First-principles data

- BaO (P63/mmc): PBE mean atomic volume 25.6 Å³ per atom
- trigonal MgTa$_{2}$O$_{6}$ (magnesium ditantalate) (P$\bar{3}$1m): r2SCAN mean atomic volume 11.7 Å³ per atom [observed: MgTa2O6 (P42/mnm): volume = 11.38 Å³/atom (diffraction)]
- rhombohedral aluminium trifluoride, at 5 GPa: PBEsol ΔV/V -10.41 %
- tetragonal CsHgCl$_{3}$ (I4/mcm): r2SCAN crystal density 4.66 g/cm^3, formation energy ΔE$_{cp}$ relative to the most competing phases 7 meV atom⁻¹, cohesive energy (E$_{coh}$) 2.44 eV/atom